NaPrO2 (α-LiFeO2 type, I41/amd, 16 atoms per cell) by measurement -> unit cell volume 248.5 Å³, or 15.53 Å³ per atom
LaMnO3 (Pnma, 20 atoms per cell, diffraction) by measurement -> unit cell volume 244.8 Å³, or 12.24 Å³ per atom